First-principles data

r2SCAN+rVV10 predicts that K3Ce2AcS6 (C2/m) has an average volume per atom of 28.9 Å³ per atom.
r2SCAN meta-GGA predicts that ScTaFeCo (P4mm) has an average volume per atom of 15.1 Å³ per atom.
r2SCAN+U predicts that Mn3SnO6 (Pc) has an average volume per atom of 10.9 Å³ per atom.
r2SCAN meta-GGA gives La4RuSn3 (Pmm2) an average volume per atom of 30.3 Å³ per atom.
MACE-MPA-0 (machine-learned potential) gives Sc5PtNi4 (P4/mmm) an average volume per atom of 16.4 Å³ per atom.
BEEF-vdW gives VCrPt6 (P4/mmm) (-0.75% biaxial strain in the (001) plane) an average volume per atom of 15.1 Å³ per atom.
r2SCAN meta-GGA predicts that Ti5VFe4 (P4/mmm) has an average volume per atom of 13.3 Å³ per atom.
DFT-LDA gives NbGa (Cmcm) ((010) biaxial strain, ε = -1.5%) an average volume per atom of 15.5 Å³ per atom.
GFN1-xTB (tight binding) predicts that GeSi2 (P3m1) (under uniaxial strain of -2.4% in the [0001] direction) has an average volume per atom of 22.4 Å³ per atom.
r2SCAN+D3(BJ) gives BSeS (P-1) an average volume per atom of 22.8 Å³ per atom.
PET-OMat-S (machine-learned potential) gives Y3FeSn (Pm-3m) an average volume per atom of 26.7 Å³ per atom.
r2SCAN meta-GGA gives Ti2MoGa (P4/mmm) an average volume per atom of 15.7 Å³ per atom.
r2SCAN-L predicts that Ru2NbGe (I4/mmm) has an average volume per atom of 14.9 Å³ per atom.
r2SCAN+rVV10 gives warwickite MgGaO(BO3) an average volume per atom of 9.3 Å³ per atom.
r2SCAN meta-GGA predicts that BaAg2Al3 (C2/m) has an average volume per atom of 22.8 Å³ per atom.
r2SCAN meta-GGA gives SnSi2 (Pmna) an average volume per atom of 24.1 Å³ per atom.
DFT (PBEsol) predicts that Mg3Pt2CuGa3 (P-62m) has an average volume per atom of 16.1 Å³ per atom.
r2SCAN meta-GGA predicts that Hf4NbZn5 (P4/mmm) has an average volume per atom of 17.3 Å³ per atom.
Experiment gives unstrained P3N5 (Imm2) a volume of 9.25 Å³/atom (diffraction). PET-MAD-S 1.6 (machine-learned potential) gives γ-P3N5 (Imm2) (under uniaxial strain of -1% in the [100] direction) an average volume per atom of 9.3 Å³ per atom.
r2SCAN+SOC predicts that Hf3Al2B4 (R32) has an average volume per atom of 12.4 Å³ per atom.
r2SCAN meta-GGA predicts that Li2MgTeSe4 (Imma) has an average volume per atom of 21.6 Å³ per atom.
r2SCAN+D4 predicts that O (Cmcm) (under 6 GPa pressure) has an average volume per atom of 9.6 Å³ per atom.
rev-vdW-DF2 gives Ga2Si4O11 (P-1) an average volume per atom of 13.7 Å³ per atom.
DFT (PBEsol) gives ZnB2Se4 (I-4) an average volume per atom of 18.2 Å³ per atom.